First-principles data

crystal; space group; case; functional; remark; ab-plane electron-phonon resistivity at 300 K [μΩ·cm]; phonon-limited electrical resistivity ρc at 300 K [μΩ·cm]; electron-phonon coupling strength λ; electron mean free path at 300 K [nm]; experiment
tetragonal MgLaCu; P4/nmm; -; r2SCAN meta-GGA; -; 47.36; 125.2; 0.773; 2.995; -
TiAgSn; P63/mmc; -; r2SCAN meta-GGA; -; 154.7; 34.91; 0.386; 3.993; -
cubic rhenium trioxide; -; uniaxial strain ε = +1.5% along [111]; r2SCAN meta-GGA; -; 6.218; 5.927; 0.235; 22.39; unstrained ReO3 (Pm-3m): resistivity 6.95 μΩ cm (300 K), resistivity 10 μΩ cm (300 K)
hexagonal Lu4C2SSe; P-6m2; lattice parameters set to Sc4C2SSe values; DFT (PBEsol); -; 21.51; 68.88; 0.158; 17.01; -
Nb2IrZn; P4/mmm; -; r2SCAN meta-GGA; doubtful; 30.31; 47.86; 1.094; 3.133; -
Nb5Cu; P4/mmm; -; r2SCAN meta-GGA; -; 23.35; 44.73; 0.969; 3.061; -
D019 lanthanum trialuminide; -; -; r2SCAN meta-GGA; -; 42.97; 13.19; 0.287; 10.17; -
hexagonal Ti2Cu2InGa; P-6m2; lattice parameters set to Ti2Pd2InGa values; DFT (PBEsol); -; 129.5; 19.18; 0.575; 2.592; -